DFT results

Crystal, Space group, System, Functional, Remark, Result, measured
Nd2MgGe2, P4/mbm, -, r2SCAN, -, principal component of the electric field gradient at the magnesium site -0.36 ×10²¹ V/m²; electric field gradient asymmetry η at the magnesium nucleus 0.00; size of the Mg NMR quadrupolar coupling CQ 1.73 MHz; highest-frequency Mg NQR line 0.519 MHz; principal component of the electric field gradient at the germanium site -8.93 ×10²¹ V/m²; electric field gradient asymmetry η at the germanium nucleus 0.98, -
Ca1 Ge1 O5 Ti1 (110) surface, C2/c, "O-terminated, with CaGeO beneath, from the bulk band edges", HSE06, -, E_vac − E_VBM 8.70 eV, -
O6 Sn2 Zr1, P-31m, -, r2SCAN, -, mean atoms-in-molecules (AIM) basin volume for Zr 10.4 Å3; mean atoms-in-molecules (AIM) basin volume for Sn 9.8 Å3; mean atoms-in-molecules (AIM) basin volume for O 13.3 Å3, -
Hg1 Na1 Ti1, P-1, -, r2SCAN, -, formation energy -0.13 eV per atom, -
RbCoVSe3, P21/m, -, r2SCAN shifted to the HSE06 gap, -, long-wavelength refractive index 3.05; electronic dielectric constant 9.32; optical constant n at 589 nm 2.98; static electronic birefringence 1.020; birefringence (λ = 589 nm) 1.365; energy at which direct absorption first reaches 1 per micrometre 1.13 eV, -
Lu2Si2O7, C2/m, -, HSE06, -, calculated VBM–CBM gap 6.54 eV, "optical gap 7.15 eV (10 K, exciton peak in synchrotron VUV luminescence excitation)"
KTiCl3, P1, -, r2SCAN+U+rVV10, -, C44 7.4 GPa; C55 8.6 GPa; C66 9.0 GPa; C14 -0.1 GPa; C15 -0.1 GPa; C16 0.0 GPa, -
C2H8FN4O4P, Cc, at 4.5 GPa, rVV10, doubtful: the cell isn't fully relaxed, average volume per atom 7.9 Å3/atom, "C2H8FN4O4P (Cc) at ambient pressure: volume 9.40 Å³/atom (120 K, diffraction)"
Ag1 Au4 Mg2 Pd1, P4/mmm, -, r2SCAN, -, 400–700 nm absorption cross section per volume of a sphere in water in the small-particle limit 24 μm²/μm³; 700–1350 nm absorption cross section per volume of a sphere in water in the small-particle limit 2.6 μm²/μm³, -
Ga1 In1 S2 Se2 Zn1, C2, temperature: 600 K, r2SCAN, -, κL along a in a single 100 nm grain 1.9 W/m-K; lattice thermal conductivity along the b axis within a single 100 nm grain 2.6 W/m-K; lattice thermal conductivity along the c axis within a single 100 nm grain 2.0 W/m-K, -
Ga1 Mg3 Pt4, I4/mmm, -, r2SCAN, -, unscreened Drude plasma frequency ħω_p 6.58 eV; lowest principal unscreened plasma frequency 5.97 eV; lowest plasmon energy 17.72 eV; LSPR quality factor −ε′/ε″ (λ = 633 nm) 0.34; αs (opaque sample) 35 %; T_vis of a 10 nm film 29 %, -
H8 N2 S2 Si4, C2/c, -, HSE06, doubtful: it includes the strain energy of another functional's geometry, formation energy -0.19 eV per atom, -